Computed values

[BEEF-vdW] trigonal LiSmPd2P2 (lithium samarium palladium phosphide) (space group P-3m1), keeping the LiSmCu2P2 lattice: DOS near EF (about ±0.2 eV) = 1.432 states/eV per atom, spin polarization near the Fermi level = 64.20 %, largest on-site spin moment = 5.341 Bohr magnetons
[DFT (r2SCAN)] monoclinic B4C (boron carbide) (space group Cm) (remark: signs depend on the cell's orientation): piezo coefficient d11 = 0.2 pC/N, piezo coefficient d12 = -0.2 pC/N, piezo coefficient d13 = 0.0 pC/N, piezo coefficient d15 = 0.4 pC/N, piezo coefficient d24 = 1.3 pC/N, piezo coefficient d26 = -1.2 pC/N
[r2SCAN+U shifted to the HSE06 gap] orthorhombic Na2V3O5(PO4)2 (space group Pccn): calculated E_onset − Eg = 0.01 eV, direct optical absorption onset E_onset at 10 μm⁻¹ = 2.55 eV, direct-transition absorption coefficient α(589 nm) = 0.00 per μm, photovoltaic efficiency limit of a 0.5 μm film from direct optical transitions = 8.6 %
[DFT (r2SCAN)] rhombohedral Sc-Mg-Ir compound Sc4MgIr3 (space group R-3m): DOS at EF = 0.32 per eV per atom
[r2SCAN+rVV10 with HSE06 band edges] CeO2(111) [Fm-3m]/WSe2(0001) [P63/mmc] interface: valence band offset ΔEv (positive if lower in WSe2) = -2.09 eV, conduction band offset ΔEc (positive if lower in WSe2) = -0.0306 eV
[HSE06+D3] chalcopyrite beryllium silicon nitride (space group I-42d): cell volume per atom = 8.1 Å³/atom [experiment: BeSiN2 (Pna21): volume = 8.36 Å³/atom (diffraction)]
[DFT (r2SCAN)] orthorhombic Ca2RuO4 (dicalcium ruthenate) (space group Pbca): Pugh ratio (K/G) = 2.73, longitudinal wave speed cL = 6.71 km s⁻¹, shear sound velocity = 3.33 km s⁻¹, average sound velocity = 3.73 km s⁻¹, Debye temp. = 476 K, glass limit of κ_lat = 1.4 W m-1 K-1 [experiment: Debye temperature = 400 K (orthorhombic S-Pbca layered perovskite, single crystal, calorimetric, relaxation calorimetry)]
[DFT (LDA)] NbIr (space group P4/mmm), +2% uniaxial strain along [001]: optical reflectivity at a wavelength of 589 nm = 60.56 %, index of refraction at 589 nm = 4.446, optical extinction coefficient at a wavelength of 589 nm = 3.928, index of refraction at 193 nm = 1.164, optical extinction coefficient at a wavelength of 193 nm = 2.612